Computed values

crystal	symmetry	theory	result	experiment
TiFe6Ge6	P6/mmm	r2SCAN meta-GGA	maximum local magnetic moment 2.51 μ_B; magnetic polarization J 0.00 T; abs((N_↑ − N_↓)/(N_↑ + N_↓)) at E_F 0.00 %; lowest energy among non-FM spin configurations, referenced to FM -31 meV per magnetic atom	ordered moment = 1.68 μB (for Fe, 2 K, powder neutron diffraction)
monoclinic AuAgF3	P2_1/c	r2SCAN meta-GGA	calculated E_gap 1.0 eV	-
cubic Sn2Ac2O7	Fd-3m	r2SCAN meta-GGA	average volume of actinium atoms by Bader partitioning 20.9 Å^3; average volume of tin atoms by Bader partitioning 10.5 Å^3; average volume of oxygen atoms by Bader partitioning 14.4 Å^3	-
Ba2Au4Zn3Al	P-4m2	r2SCAN meta-GGA	partial DOS of Ba 5d states at E_F per eV and Ba atom 0.62; partial DOS of Au 5d states at E_F per eV and Au atom 0.054; partial DOS of Zn 3d states at E_F per eV and Zn atom 0.005; partial DOS of Al 3p states at E_F per eV and Al atom 0.91	-